Comparing methods with experiment: volume

### MnSbS2Br (C2/m)
| source | value | notes |
|---|---|---|
| lab | 23.38 Å³/atom | diffraction |
| DFT (PBEsol) | 21.96 Å³/atom | calculated |
| DFT (PBE) | 23.51 Å³/atom | calculated |
| DFT (r2SCAN) | 23.54 Å³/atom | calculated |

### CuC3N2H4Cl3 (P-1)
| source | value | notes |
|---|---|---|
| lab | 13.16 Å³/atom | 293 K, diffraction |
| r2SCAN+rVV10 | 12.61 Å³/atom | calculated |

### C10H4Cl2N2S (P-1)
| source | value | notes |
|---|---|---|
| lab | 13.25 Å³/atom | 299 K, diffraction |
| HSE06+D3 | 13.15 Å³/atom | calculated |
| r2SCAN+rVV10 | 12.35 Å³/atom | calculated |
| rVV10 | 12.42 Å³/atom | calculated |

### Cs3Cu8Se6 (C2/m)
| source | value | notes |
|---|---|---|
| lab | 22.98 Å³/atom | diffraction |
| PET-OMat-S (machine-learned potential) | 22.88 Å³/atom | calculated |
| DFT (PBE) | 23.17 Å³/atom | calculated |
| DFT (r2SCAN) | 22.51 Å³/atom | calculated |

### Fe2(C2O4)(HPO4)2·2H2O (P-1)
| source | value | notes |
|---|---|---|
| lab | 10.45 Å³/atom | 293 K, diffraction |
| r2SCAN+rVV10 | 10.13 Å³/atom | calculated |
| r2SCAN+U+rVV10 | 10.13 Å³/atom | calculated |

### PtC4O2N2H10Cl2 (P-1)
| source | value | notes |
|---|---|---|
| lab | 10.93 Å³/atom | 100 K, diffraction |
| r2SCAN+rVV10 | 10.34 Å³/atom | calculated |

### EuRh3B2 (P6/mmm)
| source | value | notes |
|---|---|---|
| lab | 13.16 Å³/atom | diffraction |
| DFT (r2SCAN) | 13.3 Å³/atom | calculated |
| DFT (PBE) | 13.49 Å³/atom | calculated |

### FeTe2O5Br (P21/c)
| source | value | notes |
|---|---|---|
| lab | 16.67 Å³/atom | 291 K, diffraction |
| DFT (PBEsol) | 16.37 Å³/atom | calculated |
| DFT (PBE) | 17.76 Å³/atom | calculated |
| PBE0 | 17.2 Å³/atom | calculated |

### C10H9NO (P21)
| source | value | notes |
|---|---|---|
| lab | 10.08 Å³/atom | 293 K, diffraction |
| r2SCAN+rVV10 | 9.17 Å³/atom | calculated |

### Cs2AgAuCl6 (Fm-3m)
| source | value | notes |
|---|---|---|
| lab | 28.53 Å³/atom | diffraction |
| DFT (PBEsol) | 26.19 Å³/atom | calculated |
| r2SCAN+rVV10 | 26.65 Å³/atom | calculated |
| PET-OMat-S (machine-learned potential) | 28.34 Å³/atom | calculated |

### C9H8INO2S (P-1)
| source | value | notes |
|---|---|---|
| lab | 12.69 Å³/atom | 298 K, diffraction |
| r2SCAN+rVV10 | 11.75 Å³/atom | calculated |
| r2SCAN+D3(BJ) | 11.94 Å³/atom | calculated |
| PET-MAD-S 1.6+D3(BJ) (machine-learned potential) | 12.1 Å³/atom | calculated |

### Nd3Tl (Pm-3m)
| source | value | notes |
|---|---|---|
| lab | 30.03 Å³/atom | diffraction |
| lab | 29.81 Å³/atom | diffraction |
| DFT (r2SCAN) | 30.78 Å³/atom | calculated |
| LDA+U | 28.01 Å³/atom | calculated |
| DFT (PBE) | 31.04 Å³/atom | calculated |